Measured properties

ScMn6Ge6 (P6/mmm, Z = 1, diffraction) by measurement -> volume of the unit cell 186.3 Å³, or 14.33 Å³ per atom